Compound & Symmetry & System & experiment & Method & Remark & Result \\
\hline
tricopper silicide (Cu3Si) & Pm-3m, no. 221 & lattice parameters set to Cu3Ge values & - & DFT (r2SCAN) & - & electronic DOS in a window of about ±0.2 eV centered on the Fermi energy 0.294 states/eV per atom; avg. Fermi velocity v_F 9.899 10⁵ m/s \\
MnAs2O4 & P42/mbc & - & - & r2SCAN+U & - & separation of the two highest valence bands in the VBM spin channel 0.00 eV \\
In3Pd2 & P-3m1, no. 164 & - & formation enthalpy -285 kJ/mol (300 K, high-temperature direct drop calorimetry) & rVV10 & - & formation energy -0.41 eV/atom \\
1T-vanadium ditelluride & - & +1.5% (0001) biaxial strain & unstrained VTe2 (C2/m): volume 24.47 Å³/atom (diffraction) & r2SCAN+rVV10 & - & V/N 26.3 Å^3/atom \\
NiAc2PbO6 & C2/m, no. 12 & - & - & r2SCAN+U & - & calculated smallest direct band-gap energy E_g,dir 1.54 eV; calculated electronic band gap E_g with SOC included 1.54 eV \\
ordered W0.5Mo0.5Se0.5S1.5 & P3m1, no. 156 & - & - & r2SCAN + spin-orbit coupling & The undoped crystal's own electrons and holes change the coefficient by 10 μV/K or more up to 10¹⁹ per cm³ at 900 K, and the second set's often at heavier doping and lower temperature too. Those values hang on the gap, and on giving electrons and holes the same relaxation time. r2SCAN usually makes a gap too narrow. HSE06 gives these bands a gap of 1.08 eV & thermopower S (undoped, a direction, 600 K) -129 uV/K; thermopower S (undoped, a direction, 900 K) -83 uV/K \\
MAX-phase GaTi2C & - & - & - & DFT (r2SCAN) & - & imaginary dielectric function ε_2 (interband only) at 0.5 eV 26; imaginary dielectric function ε_2 (interband only) at 0.75 eV 28; imaginary dielectric function ε_2 (interband only) at 1 eV 21; imaginary dielectric function ε_2 (interband only) at 1.25 eV 18; imaginary dielectric function ε_2 (interband only) at 1.5 eV 20; imaginary dielectric function ε_2 (interband only) at 2 eV 20 \\
spinel MnLu2S4 & - & at a temperature of 300 K & - & DFT (r2SCAN) & - & κ_ph 7.8 W m-1 K-1; monoisotopic lattice thermal conductivity 7.8 W m-1 K-1; κ_lat (grain size 100 nm) 3.0 W m-1 K-1; lattice heat diffusivity 4.7 mm²/s; constant-volume volumetric heat capacity ρc_v 1.65 MJ/(m³ K); mode-heat-capacity-weighted average anharmonic linewidth as a percentage of frequency 1.8 \\
TiAl2CaO6 & C2/c, no. 15 & holes & - & HSE06 + spin-orbit coupling & The holes are so heavy that they may hop rather than move in bands, which the calculation assumes & thermopower at 900 K for a doping level of 1e+18 cm⁻³ 850 uV/K; thermopower at 900 K for a doping level of 1e+19 cm⁻³ 651 uV/K; thermopower at 900 K for a doping level of 1e+20 cm⁻³ 453 uV/K; thermopower at 900 K for a doping level of 1e+21 cm⁻³ 256 uV/K \\
Ni(NO3)2 & Pa-3 & - & Ni(NO3)2 (phase not stated): formation enthalpy -428 kJ/mol & r2SCAN+U+rVV10 & - & formation energy -0.58 eV/atom \\
Al2Zn2Pr & I4/mmm, no. 139 & - & - & DFT (r2SCAN) & - & ħω_p 4.9 eV; rms Fermi velocity 0.79 ×10⁶ m/s; spin-summed Fermi-level DOS 0.28 per eV per atom; EPC constant λ 0.27; transport electron-phonon coupling constant 0.28; phonon energy at which the cumulative transport electron-phonon coupling reaches half its total 15 meV \\
Mo4ThRb4O16 & C2/c, no. 15 & niobium-for-molybdenum substitution, site (0.05, 0.25, 0.47), multiplicity 8, Wyckoff letter f & - & r2SCAN with HSE06 band edges & further charges may be stable & (+1/-1) thermodynamic transition level above the valence band edge 1.39 eV; (+1/-1) thermodynamic transition level below the conduction band edge 3.76 eV \\